DFT results

Compound & Space group & System & Functional & Result & observed \\
\hline
coesite (silicon(IV) oxide) & - & iron substitutional on silicon, site 8f at 0.22 0.41 0.46 & r2SCAN with HSE06 band edges & charge-state transition level (+/0) referenced to the VBM 1.29 eV; donor ionization energy (+/0) 6.42 eV; acceptor ionization energy (0/-) 2.59 eV; charge-state transition level (0/-) under the CBM 5.11 eV; charge-state transition level (-/2-) referenced to the VBM 7.05 eV & - \\
In2Si2O7 (indium pyrosilicate) & Fd-3m, cubic & - & HSE06 hybrid DFT & lattice parameter a 9.411 Å; mass density 6.340 g/cm³; average nearest-neighbor distance ⟨dNN⟩ 1.860 Å & a = 9.413 Å (powder, X-ray diffraction); In2Si2O7 (C2/m): density 5112 kg/m³ \\